Simulation summary

DFT-PBEsol predicts that LaCoIn5 (P4/mmm, No. 123) (+2.25% shear, axes [100] and [001]) has a theoretical E_g of 0.0 eV.
SCAN predicts that MgZn3S4 (P-43m, No. 215) has a theoretical E_g of 3.0 eV. Experiment gives Zn0.75Mg0.25S (alloy, P63mc) a band gap of 3.95 eV (film, 300 K, optical transmission).